Computed values

rhombohedral Al<sub>4</sub>C<sub>3</sub> (R-3m), uniaxially strained by +0.75% along [0001] by DFT (PBEsol) => volume per atom 11.6 Å3/atom; vs observed: unstrained Al4C3 (R-3m): volume 11.42 Å³/atom (diffraction)
thallium cadmium palladium fluoride (Tl<sub>2</sub>CdPdF<sub>6</sub>) (Fm-3m) by r2SCAN meta-GGA => volume per atom 16.6 Å3/atom
C<sub>9</sub>N<sub>3</sub>Cl<sub>3</sub> (C2) by r2SCAN+D4 => volume per atom 18.6 Å3/atom
lanthanum iridium germanide (LaIrGe) (P2<sub>1</sub>3) by r2SCAN meta-GGA => volume per atom 23.0 Å3/atom
potassium lithium telluride (KLiTe) (P4/nmm) by vdW-DF-C09 => volume per atom 29.2 Å3/atom; vs observed: volume 30.12 Å³/atom (diffraction)
Mn2Cr5O12 (P-1) by r2SCAN+U => volume per atom 9.8 Å3/atom
Nd<sub>2</sub>SiSe (I4<sub>1</sub>/amd) by r2SCAN+rVV10 => volume per atom 27.2 Å3/atom
tantalum zirconium titanium nitride (TaZr<sub>2</sub>TiN<sub>4</sub>) (P4/mmm) by RPBE => volume per atom 11.4 Å3/atom
AlN (F-43m) by PET-OMat-S+D3(BJ) (machine-learned potential) => volume per atom 10.4 Å3/atom; vs observed: AlN (P63mc): volume 10.43 Å³/atom (diffraction)
K2ScReO6 (P4mm) by r2SCAN meta-GGA => volume per atom 13.1 Å3/atom
cadmium mercury sulfide (CdHgS<sub>2</sub>) (P3m1) by DFT (PBEsol) => volume per atom 25.1 Å3/atom
potassium lanthanum niobium oxide (KLa<sub>2</sub>NbO<sub>6</sub>) (P-31m), ISPIN = 1 by r2SCAN meta-GGA => volume per atom 21.3 Å3/atom
rutile IrO<sub>2</sub> by r2SCANh => volume per atom 10.6 Å3/atom; vs observed: volume 10.68 Å³/atom (diffraction)
barium strontium iron oxide (BaSrFe<sub>2</sub>O<sub>5</sub>) (Immm) by r2SCAN meta-GGA => volume per atom 13.9 Å3/atom
CuAu-type InGaAs<sub>2</sub> by PBE+D3(BJ) => volume per atom 25.9 Å3/atom
Pb<sub>2</sub>Te<sub>2</sub>O<sub>7</sub> (Ima2) by r2SCANh => volume per atom 15.2 Å3/atom
zincblende CdS, at p = 2 GPa by DFT (PBE) => volume per atom 25.2 Å3/atom; vs observed: CdS (F-43m) at ambient pressure: volume 24.81 Å³/atom (diffraction)
strontium platinum arsenide (SrPtAs) (P6<sub>3</sub>/mmc) by r2SCAN meta-GGA => volume per atom 23.7 Å3/atom
potassium molybdenum chloride (KMoCl<sub>6</sub>) (P2<sub>1</sub>/m) by r2SCAN+U+rVV10 => volume per atom 28.0 Å3/atom
B2 LuAu (Pm-3m) by PET-OMAD-S (machine-learned potential) => volume per atom 21.2 Å3/atom; vs observed: volume 21.35 Å³/atom (diffraction)
tetragonal ZrO<sub>2</sub>, uniaxially strained by +2% along [110] by DFT (PBEsol) => volume per atom 11.2 Å3/atom; vs observed: unstrained ZrO2 (P42/nmc): volume 11.13 Å³/atom (diffraction)
yttrium nickel boride (YNi<sub>3</sub>B<sub>2</sub>) (P6/mmm) by r2SCAN+rVV10 => volume per atom 10.9 Å3/atom
D022 NbAl3 (I4/mmm), +1% uniaxial strain along [110] by DFT (PBEsol) => volume per atom 15.8 Å3/atom
VFeBi intermetallic (F-43m) by PET-OMat-S (machine-learned potential) => volume per atom 17.4 Å3/atom